First-principles data

Cu2ZrGa (space group P63/mmc) was studied in r2SCAN meta-GGA (remark: metallic, and in good metals electrons carry most of the heat), where its Wiedemann–Franz estimate of κe at T = 300 K equals 20 W m-1 K-1, its Pugh's ductility index (B/G) equals 2.18, its longitudinal sound velocity vL equals 5.36 km s⁻¹, its vt equals 2.86 km s⁻¹, its average speed of sound equals 3.20 km s⁻¹, its θD equals 385 K and its minimum lattice thermal conductivity equals 1.0 W m-1 K-1.
tetragonal Sc3Ir2Zn (space group P4/mmm, no. 123) was studied in r2SCAN meta-GGA (remark: metallic, and in good metals electrons carry most of the heat), where its Wiedemann–Franz estimate of κe at T = 300 K equals 57 W m-1 K-1, its Pugh's ductility index (B/G) equals 1.82, its longitudinal sound velocity vL equals 4.92 km s⁻¹, its vt equals 2.77 km s⁻¹, its average speed of sound equals 3.08 km s⁻¹, its θD equals 356 K and its minimum lattice thermal conductivity equals 0.87 W m-1 K-1.
CaZn2 (space group P63/mmc) was studied in r2SCAN meta-GGA (remark: metallic, and in good metals electrons carry most of the heat), where its Wiedemann–Franz estimate of κe at T = 300 K equals 31 W m-1 K-1, its Pugh's ductility index (B/G) equals 1.63, its longitudinal sound velocity vL equals 4.52 km s⁻¹, its vt equals 2.63 km s⁻¹, its average speed of sound equals 2.92 km s⁻¹, its θD equals 323 K and its minimum lattice thermal conductivity equals 0.75 W m-1 K-1.
trigonal BaSrGa2Si2 (space group P-3m1, no. 164) was studied in r2SCAN meta-GGA (remark: metallic, and in good metals electrons carry most of the heat), where its Wiedemann–Franz estimate of κe at T = 300 K equals 5.8 W m-1 K-1, its Pugh's ductility index (B/G) equals 1.23, its longitudinal sound velocity vL equals 5.03 km s⁻¹, its vt equals 3.14 km s⁻¹, its average speed of sound equals 3.46 km s⁻¹, its θD equals 351 K and its minimum lattice thermal conductivity equals 0.73 W m-1 K-1.
Within r2SCAN meta-GGA, orthorhombic Ti4SiN2 (space group Cmcm, no. 63) (remark: metallic, and in good metals electrons carry most of the heat) is found to have a Wiedemann–Franz estimate of κe at T = 300 K of 15 W m-1 K-1, a Pugh's ductility index (B/G) of 1.74, a longitudinal sound velocity vL of 8.64 km s⁻¹, a vt of 4.93 km s⁻¹, an average speed of sound of 5.48 km s⁻¹, a θD of 711 K and a minimum lattice thermal conductivity of 2.0 W m-1 K-1.
β-V2O(PO4) (space group I4_1/amd, no. 141) was studied in r²SCAN+U (remark: metallic, and in good metals electrons carry most of the heat), where its electronic contribution to the thermal conductivity (WF law, PBEsol, 300 K) equals 2.4 W m-1 K-1, its Pugh's ductility index (B/G) equals 1.86, its longitudinal sound velocity vL equals 8.75 km s⁻¹, its vt equals 4.89 km s⁻¹, its average speed of sound equals 5.45 km s⁻¹, its θD equals 723 K and its minimum lattice thermal conductivity equals 2.0 W m-1 K-1.
Pt2In3 (space group P-3m1) (at 300 K) was studied in r2SCAN meta-GGA (remark: metallic, and in good metals electrons carry most of the heat; the lattice part leaves out scattering by electrons, so may be too high), where its Wiedemann–Franz estimate of κe at T = 300 K equals 80 W m-1 K-1, its κph equals 2.0 W m-1 K-1, its monoisotopic lattice thermal conductivity equals 2.0 W m-1 K-1, its lattice thermal conductivity including grain-boundary scattering (100 nm grains) equals 1.4 W m-1 K-1, its phonon thermal diffusivity equals 1.0 mm²/s, its constant-volume volumetric heat capacity ρc_v equals 2.01 MJ/(m³ K) and its heat-capacity-weighted anharmonic phonon linewidth as a percentage of frequency equals 3.6.
Within r2SCAN meta-GGA, cubic Mg2PtCu (space group Fm-3m, no. 225) (remark: metallic, and in good metals electrons carry most of the heat) is found to have a Wiedemann–Franz estimate of κe at T = 300 K of 130 W m-1 K-1, a Pugh's ductility index (B/G) of 2.85, a longitudinal sound velocity vL of 4.30 km s⁻¹, a vt of 2.10 km s⁻¹, an average speed of sound of 2.36 km s⁻¹, a θD of 283 K and a minimum lattice thermal conductivity of 0.77 W m-1 K-1.
9R Cu was studied in r2SCAN meta-GGA (remark: metallic, and in good metals electrons carry most of the heat), where its Wiedemann–Franz estimate of κe at T = 300 K equals 380 W m-1 K-1, its Pugh's ductility index (B/G) equals 2.86, its longitudinal sound velocity vL equals 5.10 km s⁻¹, its vt equals 2.49 km s⁻¹, its average speed of sound equals 2.80 km s⁻¹, its θD equals 370 K and its minimum lattice thermal conductivity equals 1.1 W m-1 K-1. In experiments on Cu (Fm-3m), the longitudinal speed of sound is 4.76 km/s (293 K, ultrasonic), the transverse speed of sound is 2.33 km/s (annealed) and the mean speed of sound is 2.612 km/s (Debye average of CRC Handbook measured speeds). In experiments on Cu (fcc, Fm-3m), the Debye temperature is 342 K (0 K, calorimetric).
Within r2SCAN meta-GGA, tetragonal Cu2AuZn (space group I-4m2, no. 119) (remark: metallic, and in good metals electrons carry most of the heat) is found to have a Wiedemann–Franz estimate of κe at T = 300 K of 170 W m-1 K-1, a Pugh's ductility index (B/G) of 3.91, a longitudinal sound velocity vL of 4.09 km s⁻¹, a vt of 1.79 km s⁻¹, an average speed of sound of 2.02 km s⁻¹, a θD of 252 K and a minimum lattice thermal conductivity of 0.75 W m-1 K-1.
tetragonal HfCuGe (space group I4/mmm, no. 139) was studied in r2SCAN meta-GGA (remark: metallic, and in good metals electrons carry most of the heat), where its Wiedemann–Franz estimate of κe at T = 300 K equals 61 W m-1 K-1, its Pugh's ductility index (B/G) equals 1.70, its longitudinal sound velocity vL equals 4.91 km s⁻¹, its vt equals 2.82 km s⁻¹, its average speed of sound equals 3.13 km s⁻¹, its θD equals 371 K and its minimum lattice thermal conductivity equals 0.93 W m-1 K-1.
V4SnC2Se (space group P-6m2) was studied in r2SCAN meta-GGA (remark: metallic, and in good metals electrons carry most of the heat), where its Wiedemann–Franz estimate of κe at T = 300 K equals 15 W m-1 K-1, its Pugh's ductility index (B/G) equals 1.80, its longitudinal sound velocity vL equals 6.26 km s⁻¹, its vt equals 3.53 km s⁻¹, its average speed of sound equals 3.93 km s⁻¹, its θD equals 499 K and its minimum lattice thermal conductivity equals 1.3 W m-1 K-1.
Within r2SCAN meta-GGA, hexagonal Mo4ZnGeC2 (space group P-6m2, no. 187) (remark: metallic, and in good metals electrons carry most of the heat) is found to have a Wiedemann–Franz estimate of κe at T = 300 K of 19 W m-1 K-1, a Pugh's ductility index (B/G) of 1.96, a longitudinal sound velocity vL of 6.39 km s⁻¹, a vt of 3.52 km s⁻¹, an average speed of sound of 3.93 km s⁻¹, a θD of 494 K and a minimum lattice thermal conductivity of 1.3 W m-1 K-1.
Within r2SCAN meta-GGA, kotulskite (PdTe) (space group P6_3/mmc, no. 194) (remark: metallic, and in good metals electrons carry most of the heat) is found to have a Wiedemann–Franz estimate of κe at T = 300 K of 26 W m-1 K-1, a Pugh's ductility index (B/G) of 5.49, a longitudinal sound velocity vL of 3.82 km s⁻¹, a vt of 1.46 km s⁻¹, an average speed of sound of 1.66 km s⁻¹, a θD of 177 K and a minimum lattice thermal conductivity of 0.48 W m-1 K-1. As measured, it has a Debye temperature of 213 K (NiAs-type hexagonal, single crystal, calorimetric, low-temperature specific heat).
tetragonal PdAu3 (space group I4/mmm, no. 139) was studied in r2SCAN meta-GGA (remark: metallic, and in good metals electrons carry most of the heat), where its Wiedemann–Franz estimate of κe at T = 300 K equals 290 W m-1 K-1, its Pugh's ductility index (B/G) equals 5.62, its longitudinal sound velocity vL equals 3.40 km s⁻¹, its vt equals 1.29 km s⁻¹, its average speed of sound equals 1.46 km s⁻¹, its θD equals 170 K and its minimum lattice thermal conductivity equals 0.51 W m-1 K-1.
tetragonal TiNbGe (space group P4/nmm, no. 129) was studied in r2SCAN meta-GGA (remark: metallic, and in good metals electrons carry most of the heat), where its Wiedemann–Franz estimate of κe at T = 300 K equals 34 W m-1 K-1, its Pugh's ductility index (B/G) equals 2.23, its longitudinal sound velocity vL equals 5.99 km s⁻¹, its vt equals 3.17 km s⁻¹, its average speed of sound equals 3.55 km s⁻¹, its θD equals 416 K and its minimum lattice thermal conductivity equals 1.1 W m-1 K-1.